BaO3 (Aea2) / r2SCAN+U ΔSCF, scaled to measurement / estimated energy of Ce³⁺'s lowest 4f-5d absorption 3.09 eV
Sr₃La(BO₃)₃ (R3̄) / r2SCAN+U ΔSCF, scaled to measurement / estimated energy of Ce³⁺'s lowest 4f-5d absorption 2.67 eV
barium lanthanum aluminum oxide Ba₂LaAlO₅ (Pbcm) / r2SCAN+U ΔSCF, scaled to measurement / estimated energy of Ce³⁺'s lowest 4f-5d absorption 2.94 eV
Ca3Al3SbSi2O14 (P321) / PBEsol ΔSCF, scaled to measurement / estimated energy of Ce³⁺'s lowest 4f-5d absorption 3.51 eV